First-principles data

In the lab, GeTh (Fm-3m) shows a volume of 27.63 Å³/atom (diffraction).
Q: What does r2SCAN give for NaCl-type GeTh?
A: The mean atomic volume is 28.3 Å3/atom.

Q: What does TASK give for Hf2PtS6 (space group P-3m1) (under uniaxial strain of +2% in the [11-20] direction)?
A: The theoretical band gap is 1.44 eV.

Task: estimate the r2SCAN+rVV10 shifted to the HSE06 gap result for C4H10N8O6Sr (space group P-1).
Answer: theoretical absorption threshold measured from the band-gap energy 0.05 eV, direct absorption onset at α = 10 μm⁻¹ 3.02 eV, linear absorption coefficient (direct transitions, 589 nm) 0.00 per μm and theoretical maximum power conversion efficiency of a 0.5 μm thick solar cell from direct absorption 4.7 %

Task: estimate the r2SCAN+rVV10 result for BiSe5Sn4 (space group I4).
Answer: plasma frequency 3.14 eV, root mean square (RMS) electron velocity on the Fermi surface 6.05 ×10⁵ m/s, ρ0λ product 32.5 ×10⁻¹⁶ Ω m², lowest free-carrier plasma energy 2.40 eV, maximum plasma frequency 4.25 eV and ρ0λ along the best axis 20.7 ×10⁻¹⁶ Ω m²

Task: estimate the r2SCAN result for BaFeH8Mg2 (space group P-3m1).
Answer: highest phonon frequency ω_max 1890 cm⁻¹, average phonon frequency ⟨ω⟩ 777 cm⁻¹, TD derived from the average phonon frequency 1490 K, max. phononic bandgap width 532 cm⁻¹, zero-point energy 144.5 meV/atom and heat capacity per unit mass at constant volume and 298 K 0.568 J/g·K

Measurements on MnSe2 (Pa-3) find a formation enthalpy of -180.5 kJ/mol (single crystal, 298.15 K, recalculated from 630-760 K with estimated heat capacity, emf).
Task: estimate the BEEF-vdW result for MnSe2 (space group P63/mmc) (remark: not the ground state).
Answer: E_f -0.35 eV atom⁻¹

Task: estimate the r2SCAN result for As6NiRh (space group C2/m).
Answer: shear modulus 67.1 GPa, tensile modulus 168 GPa, Poisson ratio 0.25, volumetric mass density 6.79 g cm⁻³, B 114 GPa and universal anisotropy index A^U 0.07

Task: estimate the a dielectric-dependent hybrid with spin–orbit coupling result for the LaAl0.25Y0.75O3/PbZr0.25Hf0.75O3 heterojunction on PbZr0.25Hf0.75O3(001) (remark: this method failed a lab check: barrier for electrons).
Answer: CBO (second layer − the first layer) -2.665 eV

Q: What does r2SCAN give for Al3CaPd2 (space group P6/mmm)?
A: The average atomic basin volume of calcium from Bader analysis is 13.6 Å³, the average atomic basin volume of palladium from Bader analysis is 28.7 Å³ and the average atomic basin volume of aluminum from Bader analysis is 12.1 Å³.

Task: estimate the r2SCAN result for SrRuSbO6 (space group P312).
Answer: n-type DOS effective mass 8.2 m_e, 300 K effective density of conduction-band states NC 5.9e+20 cm^-3, energy of the next same-spin conduction band above the lowest conduction band 0.27 eV, effective mass (holes) 8.6 m_e, effective hole mass for density of states calculations 11 m_e and effective valence band density of states (300 K) 9.4e+20 cm^-3

Task: estimate the PBEsol result for CaO3P (space group R-3).
Answer: mean atomic volume 10.2 Å3/atom

Q: What does r2SCAN+rVV10 give for monolayer GeSe on As(0001)?
A: The unrelaxed W_sep is 0.345 J/m², the interlayer distance is 3.202 Å, the WF of the contact is 4.485 eV and the change in E_vac after adding the 2D layer is 0.024 eV.